- Al4Co4La3 (space group I-43m, #217): r2SCAN magnitude of the Co quadrupole coupling constant 17.4 MHz, frequency of the uppermost Co NQR line 3.73 MHz, EFG Vzz (Al) -3.23 ×10²¹ V/m², quadrupole asymmetry parameter for aluminum 0.05, magnitude of the Al quadrupole coupling constant 11.5 MHz, frequency of the uppermost Al NQR line 3.43 MHz
- GaSc (space group Cmmm, #65): r2SCAN magnitude of the Ga quadrupole coupling constant 23.7 MHz, frequency of the uppermost Ga NQR line 13.0 MHz
- Co2Ni5Pd (space group Pbam): r2SCAN magnitude of the Pd quadrupole coupling constant 12.0 MHz, frequency of the uppermost Pd NQR line 3.19 MHz
- Cu2HfS4Zn (space group I-42m, #121): r2SCAN magnitude of the Zn quadrupole coupling constant 1.14 MHz, frequency of the uppermost Zn NQR line 0.343 MHz, EFG Vzz (Hf) 6.35 ×10²¹ V/m², quadrupole asymmetry parameter for hafnium 0.00, magnitude of the Hf quadrupole coupling constant 518 MHz, frequency of the uppermost Hf NQR line 111 MHz
- Sc2AlF9 (space group P-3m1): r2SCAN magnitude of the Al quadrupole coupling constant 0.432 MHz, frequency of the uppermost Al NQR line 0.130 MHz
- Zr2Si2SeS (space group P4mm): r2SCAN magnitude of the S quadrupole coupling constant 4.53 MHz, frequency of the uppermost S NQR line 2.26 MHz
- Ga2Ti2Zr (space group P4/mbm, #127): r2SCAN magnitude of the Ti quadrupole coupling constant 18.5 MHz, frequency of the uppermost Ti NQR line 3.93 MHz, EFG Vzz (Ga) 6.39 ×10²¹ V/m², quadrupole asymmetry parameter for gallium 0.47, magnitude of the Ga quadrupole coupling constant 26.4 MHz, frequency of the uppermost Ga NQR line 13.7 MHz
- BCuF4 (space group P2_1/c, #14): r2SCAN magnitude of the B quadrupole coupling constant 0.494 MHz, frequency of the uppermost B NQR line 0.272 MHz
- Mg4N8Nb3Ta (space group R-3m, #166): r2SCAN magnitude of the Nb quadrupole coupling constant 26.6 MHz, frequency of the uppermost Nb NQR line 4.44 MHz
- NaCr(SeO4)2 (space group C2/m): r2SCAN magnitude of the Cr quadrupole coupling constant 6.09 MHz, frequency of the uppermost Cr NQR line 3.15 MHz, EFG Vzz (Se) -6.28 ×10²¹ V/m², quadrupole asymmetry parameter for selenium 0.29
- La5PdRu2 (space group I4/mcm, #140): r2SCAN magnitude of the Pd quadrupole coupling constant 60.9 MHz, frequency of the uppermost Pd NQR line 18.3 MHz
- Br7CsIn2Sn2 (space group Imm2, #44): r2SCAN+rVV10 magnitude of the In quadrupole coupling constant 82.2 MHz, frequency of the uppermost In NQR line 13.2 MHz, EFG Vzz (Sn) -9.23 ×10²¹ V/m², quadrupole asymmetry parameter for tin 0.30
- LaPd2Zn9 (space group I4_1/amd, #141): r2SCAN magnitude of the Pd quadrupole coupling constant 57.4 MHz, frequency of the uppermost Pd NQR line 15.9 MHz
- Cl6Ga2Th (space group P2_1/c, #14): r2SCAN+rVV10 magnitude of the Th quadrupole coupling constant 1641 MHz, frequency of the uppermost Th NQR line 477 MHz
- Ag2In2LaSc2 (space group R-3m, #166): r2SCAN magnitude of the In quadrupole coupling constant 75.6 MHz, frequency of the uppermost In NQR line 12.6 MHz
- ScGa2AlS6 (space group C2/c): r2SCAN magnitude of the Ga quadrupole coupling constant 12.4 MHz, frequency of the uppermost Ga NQR line 6.94 MHz, EFG Vzz (Al) -1.86 ×10²¹ V/m², quadrupole asymmetry parameter for aluminum 0.11, magnitude of the Al quadrupole coupling constant 6.61 MHz, frequency of the uppermost Al NQR line 1.98 MHz
- FOTi (space group Pmmn, #59): r2SCAN+U+rVV10 magnitude of the O quadrupole coupling constant 1.20 MHz, frequency of the uppermost O NQR line 0.354 MHz, EFG Vzz (F) 3.78 ×10²¹ V/m², quadrupole asymmetry parameter for fluorine 0.08
- Al2CuIr2MnV2 (space group P-4m2, #115): r2SCAN magnitude of the Cu quadrupole coupling constant 2.99 MHz, frequency of the uppermost Cu NQR line 1.49 MHz, EFG Vzz (Al) 0.63 ×10²¹ V/m², quadrupole asymmetry parameter for aluminum 0.90, magnitude of the Al quadrupole coupling constant 2.25 MHz, frequency of the uppermost Al NQR line 0.605 MHz
- InMg3Sr2 (space group R-3m, #166): r2SCAN magnitude of the Mg quadrupole coupling constant 1.33 MHz, frequency of the uppermost Mg NQR line 0.383 MHz, EFG Vzz (In) 5.71 ×10²¹ V/m², quadrupole asymmetry parameter for indium 0.00, magnitude of the In quadrupole coupling constant 107 MHz, frequency of the uppermost In NQR line 17.8 MHz
- MAX-phase CGeHf2: r2SCAN magnitude of the Ge quadrupole coupling constant 95.2 MHz, frequency of the uppermost Ge NQR line 15.9 MHz, EFG Vzz (C) 0.18 ×10²¹ V/m², quadrupole asymmetry parameter for carbon 0.00
- Cu2In2IrPdTi2 (space group P-4m2, #115): r2SCAN magnitude of the Pd quadrupole coupling constant 5.17 MHz, frequency of the uppermost Pd NQR line 1.55 MHz, EFG Vzz (In) -1.76 ×10²¹ V/m², quadrupole asymmetry parameter for indium 0.82, magnitude of the In quadrupole coupling constant 32.9 MHz, frequency of the uppermost In NQR line 5.17 MHz
- CsBa2Cr2H11 (space group I4/mmm): r2SCAN magnitude of the Ba quadrupole coupling constant 3.65 MHz, frequency of the uppermost Ba NQR line 1.83 MHz, EFG Vzz (Cr) 2.38 ×10²¹ V/m², quadrupole asymmetry parameter for chromium 0.00, magnitude of the Cr quadrupole coupling constant 8.64 MHz, frequency of the uppermost Cr NQR line 4.32 MHz
- BIr2RhY (space group P4/mmm, #123): r2SCAN magnitude of the B quadrupole coupling constant 0.373 MHz, frequency of the uppermost B NQR line 0.187 MHz
- BCsNa2Se3 (space group Pmmn, #59): r2SCAN+rVV10 magnitude of the Na quadrupole coupling constant 1.66 MHz, frequency of the uppermost Na NQR line 0.829 MHz, EFG Vzz (B) 2.21 ×10²¹ V/m², quadrupole asymmetry parameter for boron 0.06, magnitude of the B quadrupole coupling constant 2.17 MHz, frequency of the uppermost B NQR line 1.09 MHz
- NiPdY2 (space group Pmc2_1, #26): r2SCAN magnitude of the Pd quadrupole coupling constant 130 MHz, frequency of the uppermost Pd NQR line 36.6 MHz
- BiI6KNa2 (space group C2, #5): r2SCAN+rVV10 magnitude of the Bi quadrupole coupling constant 62.3 MHz, frequency of the uppermost Bi NQR line 10.4 MHz
- C8H8N2O4S2 (space group P2_1/c, #14): r2SCAN+rVV10 magnitude of the S quadrupole coupling constant 33.1 MHz, frequency of the uppermost S NQR line 18.5 MHz
- AlH4Li (space group I4_1/a, #88): r2SCAN+rVV10 magnitude of the Al quadrupole coupling constant 5.92 MHz, frequency of the uppermost Al NQR line 1.78 MHz, EFG Vzz (H) 0.88 ×10²¹ V/m², quadrupole asymmetry parameter for hydrogen 0.17, magnitude of the H quadrupole coupling constant 0.061 MHz, frequency of the uppermost H NQR line 0.048 MHz [experimental value: AlH4Li (P21/c): quadrupole coupling = 3.9 MHz (for Al, for ²⁷Al)]
- AlCu2GeY (space group I4mm, #107): r2SCAN magnitude of the Ge quadrupole coupling constant 18.2 MHz, frequency of the uppermost Ge NQR line 3.03 MHz
- Cr2CuO5 (space group C2/c, #15): r2SCAN+U magnitude of the Cr quadrupole coupling constant 11.8 MHz, frequency of the uppermost Cr NQR line 6.79 MHz
- OSSrZn (space group Pca2_1, #29): r2SCAN magnitude of the Zn quadrupole coupling constant 14.7 MHz, frequency of the uppermost Zn NQR line 4.28 MHz, EFG Vzz (O) -6.41 ×10²¹ V/m², quadrupole asymmetry parameter for oxygen 0.32, magnitude of the O quadrupole coupling constant 3.97 MHz, frequency of the uppermost O NQR line 1.17 MHz
- BBe2CsF2O3 (space group R32, #155): r2SCAN magnitude of the Be quadrupole coupling constant 0.171 MHz, frequency of the uppermost Be NQR line 0.086 MHz, EFG Vzz (B) 2.60 ×10²¹ V/m², quadrupole asymmetry parameter for boron 0.00, magnitude of the B quadrupole coupling constant 2.55 MHz, frequency of the uppermost B NQR line 1.28 MHz